First-principles data

With r2SCAN, we obtain for triclinic CLaNi (P-1) a (ρλ)_max (worst transport axis) of 22.4 ×10⁻¹⁶ Ω m².

Calculations on monoclinic CoNbO4 (C2/m) with r2SCAN yield a cell volume per atom of 11.7 Å³/atom. Experiment gives it a volume of 11.76 Å³/atom (diffraction).

With r2SCAN, we obtain for triclinic AgSO4·H2O (P-1) a magnetic moment of 0.00 Bohr magnetons per atom.

Calculations on rhombohedral Ba2CuPt (R3m) with optPBE-vdW yield a lowest zone-centre optic mode frequency (negative when imaginary) of 54.45 cm-1.

With r2SCAN with HSE06 band edges, we obtain for nitrogen on the oxygen site in monoclinic La2O6RhY (P21/c) (at (0.37, 0.21, 0.06) on a 4e lattice site) a number of unpaired electrons (q = +1) of 2, a number of unpaired electrons (q = 0) of 1 and a number of unpaired electrons (q = -1) of 0.00.

With HSE06 + SOC, we obtain for p-type conduction in monoclinic Li2Nb4O11 (C2/c) a maximum power factor per unit relaxation time (PF/τ) at 300 K of 11 ×10¹⁰ W/(m K² s), a maximum power factor per unit relaxation time (PF/τ) at 600 K of 21 ×10¹⁰ W/(m K² s) and a maximum power factor per unit relaxation time (PF/τ) at 900 K of 24 ×10¹⁰ W/(m K² s).

Calculations on CaF2 (P42/mnm) with r2SCAN yield a shortest Ca–F distance of 2.25 Å.

With r2SCAN+U, we obtain for rhombohedral Ba2NiO12Te3 (R-3m) a bulk modulus B of 92 GPa.

Calculations on tetragonal Ag2BInS4 (I-4) (+2% (001) biaxial strain) with r2SCAN+D3(BJ) yield a lowest zone-centre optic mode frequency (negative when imaginary) of 23.38 cm-1, a direction-averaged optical dielectric constant of 6.799 and a zero-frequency electronic refractive index (directional average) of 2.607.

Calculations on cubic Al5O12Sc3 (Ia-3d) with r2SCAN yield a calculated smallest valence-to-conduction band separation at the same k-point of 4.55 eV.

Calculations on monoclinic O3Rb2Th (C2/m) with r2SCAN yield a distance to the convex hull of 0.0 meV per atom, a cohesive energy per atom of 5.41 eV per atom, a ρ of 6.16 g/cc and a formation energy E_f calculated with spin–orbit coupling (SOC) of -2.748 eV per atom. Experiment gives O3Rb2Th (cubic) a density of 6.069 g/cm³ (theoretical (X-ray) density).

With r2SCAN, we obtain for tetragonal Al2Sc5Sn (I4/mcm) an unscreened Drude plasma energy of 1.92 eV, a lowest of the three principal unscreened plasma energies of 1.80 eV, a lowest plasmon frequency of 14.01 eV, a quasi-static Q_LSPR (−ε1/ε2) at 633 nm of 0.21, a solar absorptivity of the opaque material of 45 % and a visible transmittance T_vis at a film thickness of 10 nm of 37 %.

With r2SCAN, we obtain for orthorhombic AgTi5 (Cmmm) a cell volume per atom of 17.4 Å³/atom.

Calculations on tetragonal CuNb5 (P4/mmm) with r2SCAN+SOC yield a cell volume per atom of 17.0 Å³/atom.

With vdW-DF3-opt2, we obtain for Sn2PtSSe5 (P3m1) a formation energy from the elements of -0.35 eV per atom.

With HSE06, we obtain for hexagonal Pt5W (P-62m) a cell volume per atom of 15.1 Å³/atom.

Calculations on Pd8Ga2Ge (C2/m) with r2SCAN yield an electric field gradient Vzz at Ga of 2.93 ×10²¹ V/m², an asymmetry parameter of the electric field gradient at Ga of 0.03, a modulus of the gallium nuclear quadrupole coupling e²Qq/h of 12.1 MHz, a max. NQR freq. (Ga) of 6.07 MHz, an electric field gradient Vzz at Ge of -1.72 ×10²¹ V/m² and an asymmetry parameter of the electric field gradient at Ge of 0.84.

With r2SCAN, we obtain for tetragonal Ag2InMg3 (P4/mmm) a cell volume per atom of 19.5 Å³/atom.

Calculations on hexagonal GaLa6Sn2 (P-62m) with r2SCAN yield a formation energy from the elements of -0.68 eV per atom.

Calculations on the XA-type CoFe2Si (110) surface (film thickness 7.8 Å) with r2SCAN+rVV10 (remark: doubtful) yield an electronic DOS in a window of about ±0.2 eV centered on the Fermi energy of 0.524 states/eV per atom and a spin polarization near the Fermi level of -38.28 %.

With r2SCAN, we obtain for monoclinic BaGaNiPd (P21/m) (2/2 superlattice) a cell volume per atom of 22.4 Å³/atom.

Calculations on lead on the antimony site in monoclinic S3SbY (P21/m) (1 out of 6) with r2SCAN yield a lattice constant a of 7.559 Å, a lattice parameter b of 4.044 Å, a c of 7.725 Å, an average bond length at the dopant site (3 nearest neighbors) of 2.791 Å and an atomic volume change ΔΩ/Ω0 of 1.029 %.

Calculations on the tetragonal P2SZn4 (103) surface (P42/nmc) with r2SCAN+rVV10 yield a γ_surf of 0.72 J/m².

With r2SCAN, we obtain for tetragonal MnRu2Zn (P4/mmm) a ħω_p of 4.70 eV, a Fermi velocity vF (rms) of 5.10 ×10⁵ m/s, a product of resistivity and mean free path of 12.5 ×10⁻¹⁶ Ω m², a lowest plasma frequency ωp of 2.52 eV, a maximum plasma energy ħω_p of 5.47 eV and a ρλ along the most favorable axis of 9.54 ×10⁻¹⁶ Ω m².